HSE06 hybrid DFT run on CsAg2Cl2I (P21/m) (remark: without LO-TO splitting) finished: highest zone-center phonon frequency = 205 cm-1
PBEsol+DMFT run on Fe₂PtNi₃ (P4/mmm) finished: largest lasting moment of a d shell in the paramagnet = 2.339 μB, largest instantaneous moment of a d shell = 2.652 μB
r2SCAN meta-GGA run on Pb(OH)I (Pnma) finished: volume = 22.1 Å³/atom; vs experiment: volume = 21.56 Å³/atom (diffraction)
r2SCAN+rVV10 run on Sr3InP3 (Pnma), (001) surface, ending in Sr over Sr and P finished: calculated gap at face = 0.77 eV